Task: estimate the r2SCAN+rVV10 result for Cs2KAs in #194.
Answer: energy above the ground-state hull 0.0 meV per atom, cohesive energy 1.86 eV/atom and crystal density 3.68 g/cm^3

Q: What does r2SCAN give for DyErY2N4 in #10 (remark: 4f levels left out)?
A: The energy above the ground-state hull is 3 meV per atom and the crystal density is 8.08 g/cm^3.

Q: What does r2SCAN give for Sr2Cu2CoO2Se2 in #139?
A: The energy above the ground-state hull is 37 meV per atom, the cohesive energy is 4.50 eV/atom and the crystal density is 6.07 g/cm^3.

Task: estimate the r2SCAN result for Mg2InNpO6 in #146.
Answer: energy above the ground-state hull 67 meV per atom, cohesive energy 5.47 eV/atom, crystal density 6.81 g/cm^3 and formation energy with SOC -2.745 eV/atom

Task: estimate the r2SCAN+U result for MgMn2O4 in #1.
Answer: energy above the ground-state hull 20 meV per atom and crystal density 4.38 g/cm^3

Q: What does r2SCAN+rVV10 give for BaMgSnS4 in Fdd2?
A: The energy above the ground-state hull is 15 meV per atom, the cohesive energy is 4.28 eV/atom, the crystal density is 3.55 g/cm^3 and the formation energy with SOC is -1.450 eV/atom.

Task: estimate the r2SCAN result for Ba4Ce3O10 in #139.
Answer: energy above the ground-state hull 36 meV per atom, cohesive energy 6.17 eV/atom and crystal density 6.09 g/cm^3

Q: What does r2SCAN+rVV10 give for KAc5S8 in #82?
A: The energy above the ground-state hull is 0.0 meV per atom, the cohesive energy is 5.67 eV/atom, the crystal density is 6.42 g/cm^3 and the formation energy with SOC is -2.473 eV/atom.

Task: estimate the r2SCAN+rVV10 result for Fr2CdS2 in Ibam.
Answer: energy above the ground-state hull 0.0 meV per atom, crystal density 5.79 g/cm^3 and formation energy with SOC -1.168 eV/atom

Q: What does r2SCAN+rVV10 give for BaI3 in #2?
A: The energy above the ground-state hull is 73 meV per atom, the cohesive energy is 3.14 eV/atom, the crystal density is 4.59 g/cm^3 and the formation energy with SOC is -1.485 eV/atom.

Task: estimate the r2SCAN+rVV10 result for K3HSe in #221.
Answer: energy above the ground-state hull 17 meV per atom, cohesive energy 2.44 eV/atom and crystal density 2.48 g/cm^3

Task: estimate the r2SCAN+U result for TiWO4 in #10 (remark: One compound that might be among its lowest competing phases, W8O21 (from the Materials Project, space group Pbam, with 116 atoms in its primitive cell), went uncalculated, so the energy above the hull may be too low).
Answer: energy above the ground-state hull 13 meV per atom

Task: estimate the r2SCAN result for Be3(AsO4)2·2H2O in C2/c.
Answer: energy above the ground-state hull 0.0 meV per atom, cohesive energy 4.67 eV/atom and crystal density 3.02 g/cm^3

Q: What does r2SCAN+rVV10 give for CaGa2Se4 in Cccm?
A: The energy above the ground-state hull is 10 meV per atom, the cohesive energy is 3.89 eV/atom and the crystal density is 4.72 g/cm^3.
Experimentally, CaGa2Se4 (BaIn2Se4 type, Fddd) has a density of 4.68 g/cm³ (directly measured density).

Q: What does r2SCAN give for Hf3PSe3 in #214?
A: The energy above the ground-state hull is 0.0 meV per atom, the cohesive energy is 5.78 eV/atom, the crystal density is 8.97 g/cm^3 and the formation energy with SOC is -1.484 eV/atom.

Q: What does r2SCAN+rVV10 give for vacancy-ordered double perovskite Cs2PtBr6 in Fm-3m?
A: The energy above the ground-state hull is 0.0 meV per atom, the cohesive energy is 3.08 eV/atom, the crystal density is 5.26 g/cm^3 and the formation energy with SOC is -1.232 eV/atom.